P replacing Se (6-fold site) in SnGe2Se2Te [P3m1] (dopant: P, 25%) was studied in PBE, where its lattice constant a equals 4.062 Å, its lattice constant c equals 10.62 Å, its mean distance from the doped site to its 6 nearest neighbours equals 2.780 Å and its change in volume per atom equals -4.831 %.

Within WC, zinc-blende boron phosphide (ε_biax = +2.4% in the (001) plane, all other strains zero) is found to have a hole mass (harmonic mean over directions) of 0.269 m_e.

MgZnO2 [P-6m2] (+1% uniaxial strain along [1-100]) was studied in PET-OMat-S (machine-learned potential), where its energy relative to the unstrained cell equals 0.384 meV/atom and its uniaxial stress, positive in tension equals 1.046 GPa.

Within HSEsol, Y2GeCl2 [Pmmn] is found to have a density of 4.03 g/cm³.

Tl2W2O7 [Amm2] was studied in r2SCAN, where its electronic permittivity equals 5.40.

diamond-cubic germanium (external pressure of 1 GPa) was studied in LDA, where its volume equals 22.5 Å³ per atom. When Ge (Fd-3m) at ambient pressure is measured, the volume is 22.63 Å³/atom (diffraction).

Within PBE, manganese disulfide [P21/c] is found to have a volume of 13.7 Å³ per atom. As measured, MnS2 (Pa-3) has a volume of 18.76 Å³/atom (diffraction).

Within LDA, ScNiSb [F-43m] (using the LuNiSb cell parameters) (remark: doubtful: the gap is so narrow that the bands may be inverted) is found to have an electron effective mass of 0.83 electron masses.

Ca2InSbTe4 [Cmmm] was studied in HSE06, where its theoretical band gap equals 0.00 eV.

Within r2SCAN+U, Cs3NiCl5 [P63/mcm] is found to have a theoretical band gap of 1.10 eV.

Hg2CoPt3Se6 [P-3m1] was studied in r2SCAN, where its formation energy equals -0.38 eV per atom.

A sheet of 1T-tantalum disulfide (4-layer) was studied in LDA, where its cleavage energy equals 0.31 J/m².

InAl2N3 [P3m1] was studied in PBEsol on HSE06 bands+SOC, where its hole mobility at 300 K (in the basal plane) equals 39.11 cm²/(V s), its hole mobility at 300 K (along c) equals 0.623 cm²/(V s), its hole mobility at 300 K (in the strained plane, on average) equals 39.11 cm²/(V s) and its hole mobility at 300 K (normal to the strained plane) equals 0.623 cm²/(V s).

CsRbH2 [R-3m] (gap: HSE06, wavelength: 589, thickness: 500) was studied in r2SCAN+rVV10 with independent particles and HSE06's gap, where absorption reaches 1 per μm (remark: by direct transitions alone, 0.05 eV above the indirect gap), where its photon energy at which absorption reaches 1 per μm equals 3.46 eV.

BiCrCl6 [R3] was studied in r2SCAN+rVV10, where its density equals 3.76 g/cm³, its energy above competing phases equals 21 meV/atom and its cohesive energy equals 3.16 eV/atom.

Within r2SCAN, ScNi4H5 [I4/m] is found to have a density of 6.69 g/cm³, a cohesive energy of 3.63 eV/atom and a states at Fermi level of 0.13 per eV per atom.

Within PBEsol+DMFT at 600 K with a fixed double counting, paramagnetic, Cs2CoCrS4 [C2/m] (double counting: fixed, kelvin: 600) is found to have a mass enhancement by DMFT of 2.2, an electronic heat capacity coefficient γ by DMFT, per formula unit of 77.0 mJ/(mol K²), a paramagnet's largest lasting local moment along one axis by DMFT of 1.2 μB and a largest instantaneous local moment along one axis by DMFT of 2.04 μB.

Within r2SCAN, YAgS2 [P3m1] is found to have a density of 4.64 g/cm³, an energy above competing phases of 8 meV/atom and a cohesive energy of 4.78 eV/atom.

V3O5 [Cmc21] was studied in r2SCAN+U, where its largest atomic moment equals 1.43 μB. Experiment gives V3O5 (P2/c) an ordered moment of 1.28 μB (for V, 1.5 K, neutron powder diffraction).

KBiTi2O6 [Fm-3m] was studied in PBE, where its electron effective mass equals 0.29 electron masses.

Lu3RhPt2Sn3 [P-62m] was studied in r2SCAN, where its density equals 12.41 g/cm³, its cohesive energy equals 5.50 eV/atom and its states at Fermi level equals 0.325 per eV per atom.

CsAuO [Pnma] was studied in HSE06, where its theoretical band gap equals 2.46 eV.

Within PBE+D3, CuAu-ordered GaAlN2 [P-4m2] (biaxially strained by -0.5% in the (001) plane) is found to have an energy relative to the unstrained cell of 0.545 meV/atom and a mean in-plane stress, positive in tension of -1.375 GPa.

CdMgSSe [R3m] was studied in PBEsol, where its density equals 4.055 g/cm³, its mean distance to the nearest neighbour equals 2.494 Å, its lattice constant a equals 4.164 Å, its lattice constant c equals 20.27 Å and its mean distance from the Mg site to its 4 nearest neighbours equals 2.525 Å.